DFT results

hexagonal sodium zinc antimonide (P-6m2) / PET-MAD-S 1.6 (machine-learned potential) / bulk modulus B 32 GPa
monoclinic Y4SbAsS2 (P2/m) / r²SCAN / bulk modulus B 82 GPa
tetragonal Cd2SnSiP4 (I-4) / r²SCAN / bulk modulus B 73 GPa
tetragonal Sc2Ag2In (P4/mbm) / r²SCAN / bulk modulus B 85 GPa
tetragonal MnFeB2 (I41md) / PBEsol / bulk modulus B 293 GPa
orthorhombic Cu3NbTe2S2 (Cmm2) / r²SCAN / bulk modulus B 40 GPa
cubic Rb2PdF6 (Fm-3m) / r²SCAN / bulk modulus B 20 GPa
tetragonal AlSi5Mo2Ru4 (I4/mmm) / PET-OMAD-S (machine-learned potential) / bulk modulus B 231 GPa
orthorhombic Zr3GeC (Cmcm) / r²SCAN / bulk modulus B 153 GPa
hexagonal K2Zr3Pd9P7 (P-6) / r²SCAN / bulk modulus B 125 GPa
tetragonal LaRhZnSi2 (I-4m2) / r²SCAN / bulk modulus B 122 GPa
YNi2B2C (I4/mmm) / r²SCAN+rVV10 / bulk modulus B 198 GPa [experiment: bulk modulus 201.6 GPa (single crystal, 77 K, from ultrasonic single-crystal elastic constants)]